Computed values

Crystal	Space group	Method	Result
Li3YI6	C2	an estimate of Ce³⁺'s light (r²SCAN+U ΔSCF and a learned potential's force constants, scaled to measurement)	estimated Ce³⁺ 5d→4f emission energy 3.07 eV
Mg3MnO4	Pm-3m	r²SCAN+U	incompressibility 161 GPa